Simulation summary

crystal; symmetry; case; method; remark; result; expt.
orthorhombic Ba₂VN₃; Cmce; Si dopant on a vanadium site (Si_V), in the growth regime where the defect forms most readily; r2SCAN with HSE06 band edges; further charges may be stable; energy of formation for net charge -1 with the electron chemical potential at the VBM 1.54 eV; -
triclinic Bi₂₅GaO₃₉; P1; vacant Bi site (Va_Bi), 1a site at x = 0.25, y = 0.07, z = 0.58, growth conditions giving the lowest defect formation energy; r2SCAN with HSE06 band edges; further charges may be stable; "energy of formation for net charge +3 with the electron chemical potential at the VBM -0.12 eV; energy of formation for net charge +2 with the electron chemical potential at the VBM 0.05 eV; energy of formation for net charge +1 with the electron chemical potential at the VBM 1.44 eV; energy of formation for net charge 0 with the electron chemical potential at the VBM 2.58 eV; energy of formation for net charge -1 with the electron chemical potential at the VBM 4.32 eV; energy of formation for net charge -2 with the electron chemical potential at the VBM 5.51 eV"; -
orthorhombic Mg₃Pd; Pmmn; -; DFT (r2SCAN); -; atomic volume 18 Å³ per atom; Mg3Pd (P63cm): volume = 19.39 Å³/atom (293 K, diffraction)
rhombohedral Y₃In₃HfSe₈; R3̄m; for T = 300 K; r2SCAN+rVV10; -; "frequency below which phonons contribute 50% of κL 33 cm⁻¹; frequency below which phonons contribute 90% of κL 165 cm⁻¹"; -